According to GGA-PBEsol, As1 Mg2 P3 Si2 in C2, no. 5 has an electron band mass of 0.34 m_e.
According to r2SCAN meta-GGA, Ca1 Cu1 O12 P4 in C2/c, no. 15 (absolute temperature 300 K) has an a-axis phonon thermal conductivity κph of 1.8 W/m·K and a c-axis phonon thermal conductivity kph of 1.5 W/m·K.
According to r2SCAN meta-GGA, Fe4 Pt1 Rh1 in Cmmm, no. 65 has a μ_Rh of 1.03 Bohr magnetons and a μ_Pt of 0.56 Bohr magnetons.
According to HSE06 hybrid DFT, Cr on In's site in amorphous InGaZnO4 (remark: this method failed its lab check; a learned potential made the glass; often metastable) has a standard deviation of the (0/-1) trap level above EV among sites of 0.28 eV.
At the Meep, on r²SCAN level, Bi1 Sb4 Sc5 in C2/m, no. 12 shows a wire-grid polarizer extinction ratio at 365 nm of 31.1 dB and a wire-grid transmittance T at λ = 365 nm of 65 %.
According to r²SCAN with HSE06 band edges, V_{F} in Ag1 F5 Na4 in Immm, no. 71 (Wyckoff 4j, x = 0.5, y = 0, z = 0.11) (remark: further charges may be stable) has a 0–0 transition energy for hole capture starting from charge state 0 of 2.23 eV, a reorganization energy for hole capture by the q = 0 defect of 1.38 eV, an avg. phonon energy (h⁺ capture at q = 0) of 32 meV, a lower bound on the Huang–Rhys factor S for hole capture in charge state 0 of 42.5, a classical activation barrier to radiationless hole capture at a centre of charge 0 of 0.13 eV and an emission peak energy for radiative hole capture in charge state 0 of 0.85 eV.
At the r2SCAN meta-GGA level, a (010)-oriented triclinic tungsten trioxide surface (2 O termination above W2O3, from the bulk band edges) shows a valence band maximum below the vacuum level of 8.13 eV.
According to r2SCAN meta-GGA, As1 O8 Sc2 V1 in I-4m2, no. 119 has an elastic shear modulus of 63.9 GPa, an elastic modulus of 170 GPa, a Poisson's ratio (μ) of 0.33, a mass density of 4.09 g/cm3, a K of 161 GPa and a universal anisotropic index of 0.85.
At the r2SCAN meta-GGA level, La2MnRh4As3 in P-4m2 shows a K of 139 GPa.
At the r2SCAN meta-GGA level, Ag3 Br2 F6 Ti1 in C2/m, no. 12 shows an absolute value of eQV_zz/h at the bromine nucleus of 172 MHz and a frequency of the uppermost Br NQR line of 86.9 MHz.
According to r2SCAN meta-GGA, Mo2InGaO8 in Imm2 (+1.5% shear strain between [001] and [010]) has a mean nearest-neighbour (NN) spacing of 1.960 Å, a shortest Mo–X distance (X in the first shell) of 1.873 Å and a first-shell Mo bond distance (max.) of 2.049 Å.
At the HSE06 hybrid DFT level, SrLiBi in P-6m2 shows a theoretical energy gap of 0.62 eV.
According to HSE06 hybrid DFT, Ag1 Se2 Y1 in R-3m, no. 166 has a theoretical energy gap of 2.46 eV.
According to r2SCAN meta-GGA, Fe4 Mn8 Y1 in Cm, no. 8 has an rms vibrational amplitude of yttrium along a single axis at T = 298 K of 0.078 Å, an rms vibrational amplitude of manganese along a single axis at T = 298 K of 0.078 Å and an rms vibrational amplitude of iron along a single axis at T = 298 K of 0.072 Å.
At the r2SCAN meta-GGA level, Na2 O12 Te4 W1 in C2/c, no. 15 shows an electron occupation of the 5d subshell per tungsten atom of 3.1, an occupied W 5d band centre relative to the VBM of -4.41 eV, an electron occupation of the 5s subshell per tellurium atom of 1.4, an occupied Te 5s band centre relative to the VBM of -8.08 eV, an electron occupation of the 5p subshell per tellurium atom of 1.9 and an occupied Te 5p band centre relative to the VBM of -4.34 eV.
According to r2SCAN meta-GGA, Cr1 Ti1 W6 in P4/mmm, no. 123 has a C11 of 444 GPa, a C12 of 223 GPa, a C13 of 185 GPa, a C33 of 475 GPa, a C44 of 115 GPa and a C66 of 140 GPa.
At the r2SCAN meta-GGA level, Ni4Pt5Ag in P4/mmm shows a volume-normalised absorption cross-section of a small spherical particle in water over 400–700 nm of 14 μm²/μm³ and a volume-normalised absorption cross-section of a small spherical particle in water over 700–1350 nm of 3.2 μm²/μm³.
At the r²SCAN+rVV10 with HSE06 band edges level, F_{Te} in defect chalcopyrite zinc gallium telluride in I-4, no. 82 (remark: further charges may be stable) shows a (+/-) level relative to the valence band maximum of 0.90 eV and a (+/-) level's depth below the conduction band minimum of 0.90 eV.
According to r²SCAN+rVV10, C6 Cl2 N2 S2 Se2 in P2_1/c, no. 14 has an effective electron mass in the a direction of 0.50 m_e and an electron effective mass along b of 1.1 m_e.
According to r2SCAN meta-GGA, magnesium tetraborate in Cmcm, no. 63 (absolute temperature 600 K) has a frequency ω at which the normalized cumulative κL of 100 nm grains reaches 50% of 171 cm^-1 and a frequency ω at which the normalized cumulative κL of 100 nm grains reaches 90% of 531 cm^-1.
At the r2SCAN meta-GGA level, F5 Mg2 O2 in Cmmm, no. 65 shows an average partial charge on magnesium by Bader partitioning of 1.80 e, an average partial charge on oxygen by Bader partitioning of 0.26 e and an average partial charge on fluorine by Bader partitioning of -0.82 e.
In the lab, FeTiO3 (R-3) shows a formation enthalpy of -1246.4 kJ/mol (298 K). At the r²SCAN+U level, perovskite FeTiO3 in Pnma shows a ΔHf of -2.53 eV per atom.
According to r²SCAN with spin–orbit coupling, positive charge carriers (holes) in N3 Sr2 V1 in C2/c, no. 15 has a maximum PF/τ at 300 K of 13 ×10¹⁰ W/(m K² s), a maximum PF/τ at 600 K of 22 ×10¹⁰ W/(m K² s) and a maximum PF/τ at 900 K of 28 ×10¹⁰ W/(m K² s).
According to r²SCAN+rVV10, Br6 Hg2 K1 Na1 in R-3, no. 148 has an electron band mass of 0.55 m_e.
At the r2SCAN meta-GGA level, Bi1 Ni1 Zr1 in F-43m, no. 216 shows a frequency-pressure slope of the highest phonon mode of 3.5 cm-1/GPa, a γi of the highest-frequency mode of 2.15, a min. Grüneisen γ (modes ≥ 50 cm-1) of 2.0 and a B0 of 114 GPa.
At the r2SCAN meta-GGA level, BaSi(PO4)2 in C2/m (at 600 K) shows a κ_lat of 2.9 W/m·K, a kL (no isotope scattering) of 2.9 W/m·K, a lattice thermal conductivity at a grain size of 100 nm of 2.7 W/m·K, a lattice contribution to the thermal diffusivity of 1.0 mm²/s, a volumetric specific heat at constant volume of 2.81 MJ/(m³ K) and a specific-heat-weighted anharmonic phonon linewidth in percent of frequency of 3.8.
According to r²SCAN+rVV10, I41/a BaWO4(001) on Ibam SiSe2(110) has an ideal work of separation of 0.27 J/m^2, a closest atomic contact across the interface of 3.24 Å and an interfacial dipole energy of 0.43 eV.
According to r2SCAN meta-GGA, Au1 Ca2 N1 in R3m, no. 160 has a ΔHf of -0.90 eV per atom.
At the r2SCAN meta-GGA level, Er2 K3 O6 Tm1 in C2/m, no. 12 shows a me* (DOS) of 1.5 m_e, an effective DOS Nc (T = 300 K) of 4.5e+19 per cm³ and a gap to the next-higher conduction band of 0.78 eV.
As measured, BeS (F-43m) has a bulk modulus of 105 GPa. According to r2SCAN meta-GGA, zinc-blende beryllium sulfide in F-43m, no. 216 has a bulk elastic modulus of 97 GPa.
At the HSE06 hybrid DFT level, C1 N1 Nb4 in C2/m, no. 12 shows a near-Fermi-level density of states (DOS, window half-width ≈ 0.2 eV) of 0.375 states/eV per atom.
According to r2SCAN meta-GGA, Au1 K2 in I4/mcm, no. 140 has a minimum K–Au interatomic distance of 3.45 Å.